{"compound": "α-AgGaO2", "space_group": "R-3m, no. 166", "observed": "band gap = 2.5 eV (3-layer polytype, powder, diffuse reflectance); AgGaO2 (Pna21): band gap = 2.2 eV (powder)", "method": "QSGW with the vertex", "fundamental gap from vertex-corrected quasiparticle self-consistent GW [eV]": 2.70, "smallest direct gap in vertex-corrected quasiparticle self-consistent GW [eV]": 4.34}
{"compound": "CuAu(101) deposited on MgSiN2(010)", "method": "r2SCAN+rVV10 with HSE06 band edges", "Schottky barrier height for electrons [eV]": 3.22}
{"compound": "KLi2AsSe4", "space_group": "I-42m", "method": "r2SCAN+rVV10", "absolute value of the nuclear quadrupole coupling constant of lithium [MHz]": 0.133, "maximum lithium nuclear quadrupole resonance (NQR) frequency [MHz]": 0.066, "main component V_zz of the EFG tensor at As [×10²¹ V/m²]": 0.074, "electric field gradient asymmetry η at the arsenic nucleus": 0.00, "absolute value of the nuclear quadrupole coupling constant of arsenic [MHz]": 0.560, "maximum arsenic nuclear quadrupole resonance (NQR) frequency [MHz]": 0.280}
{"compound": "AgOsO3", "space_group": "R-3c, no. 167", "system": "point defect V_O[0], O-rich", "method": "r2SCAN meta-GGA", "E_form [eV]": 3.12}
{"compound": "V5Si3(100) [I4/mcm] covered by In(001) [I4/mmm]", "method": "r2SCAN+rVV10", "work of separation per unit area [J/m²]": 2.88, "shortest nearest-neighbour distance across the interface [Å]": 2.73, "Φ(In) − Φ(V5Si3) [eV]": 0.360}
{"compound": "Ca2ZrPt7P3", "space_group": "I-4m2", "method": "r2SCAN meta-GGA", "CIELAB lightness": 76, "color coordinate a*": 2, "b* value": 4, "CIELAB chroma C*": 5}
{"compound": "Cs2Au2TeSe", "space_group": "Amm2, no. 38", "system": "1 + 1 superlattice", "method": "HSE06 hybrid DFT", "density [g/cc]": 5.774, "mean nearest-neighbour distance [Å]": 2.885, "lattice parameter a [Å]": 7.467, "b lattice parameter [Å]": 7.548, "unit-cell edge length c [Å]": 8.841, "mean bond length at the Te site for 2-fold coordination [Å]": 2.589}
{"compound": "La2Pd5Si2", "space_group": "P4/mmm", "method": "r2SCAN meta-GGA", "imaginary part of the interband dielectric function at 0.5 eV": 52, "imaginary part of the interband dielectric function at 0.75 eV": 28, "imaginary part of the interband dielectric function at 1 eV": 13, "imaginary part of the interband dielectric function at 1.25 eV": 19, "imaginary part of the interband dielectric function at 1.5 eV": 34, "imaginary part of the interband dielectric function at 2 eV": 22}
{"compound": "NaZn2GaCl6", "space_group": "C2/c, no. 15", "method": "r2SCAN+rVV10", "absolute value of the nuclear quadrupole coupling constant of zinc [MHz]": 9.38, "maximum zinc nuclear quadrupole resonance (NQR) frequency [MHz]": 2.51, "main component V_zz of the EFG tensor at Ga [×10²¹ V/m²]": 1.18, "electric field gradient asymmetry η at the gallium nucleus": 0.99, "absolute value of the nuclear quadrupole coupling constant of gallium [MHz]": 4.86, "maximum gallium nuclear quadrupole resonance (NQR) frequency [MHz]": 2.80}
{"compound": "TaPt5", "space_group": "C2/m, no. 12", "system": "+3% biaxial strain in the (001) plane", "method": "DFT (PBEsol)", "volume [A^3/atom]": 15.7}
{"compound": "GaAlP2", "space_group": "P-4m2, no. 115", "method": "ensemble Monte Carlo (on r2SCAN's valleys corrected by HSE06)", "drop in electron drift velocity from its peak to its value at twice the peak field at 600 K [%]": 11, "electron peak velocity v_peak at 600 K [10⁷ cm/s]": 0.838, "field E at which electron v_d reaches 90% of v_max at 600 K [kV/cm]": 120, "μ_e along the field (Monte Carlo, 600 K) [cm²/Vs]": 93, "average carrier energy for electrons at 600 K under a 100 kV/cm applied field [eV]": 0.139, "average electron velocity over the first 50 nm at 100 kV/cm and 600 K [10⁷ cm/s]": 0.68}
{"compound": "CrPd6Sn", "space_group": "P4/mmm, no. 123", "method": "r2SCAN meta-GGA", "elastic stiffness constant C11 [GPa]": 202, "elastic stiffness constant C12 [GPa]": 147, "elastic stiffness constant C13 [GPa]": 148, "elastic stiffness constant C33 [GPa]": 201, "elastic stiffness constant C44 [GPa]": 79.7, "elastic stiffness constant C66 [GPa]": 75.8}